Crystal & Space group & System & Method & Remark & Result & experiment \\
\hline
CaPdSb2O6 & R3 & - & GGA-PBEsol & - & lowest zone-center optical phonon frequency (negative if imaginary) 81.88 cm⁻¹ & - \\
MgZr2Rh & P4mm & - & optB88-vdW & - & lowest zone-center optical phonon frequency (negative if imaginary) 124.1 cm⁻¹ & - \\
In5AlP4As2 & P3m1 & +2.4% biaxial strain in the (0001) plane & GFN1-xTB (tight binding) & - & lowest zone-center optical phonon frequency (negative if imaginary) 24.59 cm⁻¹ & - \\
ordered Cd0.25Zn0.75S0.75Te0.25 & Cm & - & r²SCAN & - & lowest zone-center optical phonon frequency (negative if imaginary) 30.92 cm⁻¹ & - \\
scheelite CaWO4 & - & +1.5% shear strain between [001] and [110] & GGA-PBEsol & - & lowest zone-center optical phonon frequency (negative if imaginary) 76.44 cm⁻¹; ⟨ε_∞⟩ 3.930; orientationally averaged refractive index in the long-wavelength limit 1.982 & unstrained CaWO4 (I41/a): refractive index = 1.92 (at 430 nm); unstrained CaWO4 (scheelite, I41/a): electronic permittivity = 3.75 (along c) \\
BaSrMo2O8 & Pm & +0.8% biaxial strain in the (100) plane & HSE & - & lowest zone-center optical phonon frequency (negative if imaginary) 34.93 cm⁻¹ & - \\
orthorhombic CdP2 & - & -1.5% uniaxial strain along [010] & r²SCAN & - & lowest zone-center optical phonon frequency (negative if imaginary) 57.79 cm⁻¹; ⟨ε_∞⟩ 8.774; orientationally averaged refractive index in the long-wavelength limit 2.962 & unstrained CdP2 (P43212): refractive index = 3.422 (single crystal, at 632.8 nm, in the basal plane, 293 K); unstrained CdP2 (tetragonal): electronic permittivity = 8.1 (single crystal, in the basal plane, 300 K, infrared reflectivity oscillator fit) \\
HfPdMn & I4mm & - & PET-OMat-S (machine-learned potential) & not the ground state & lowest zone-center optical phonon frequency (negative if imaginary) 129.9 cm⁻¹ & - \\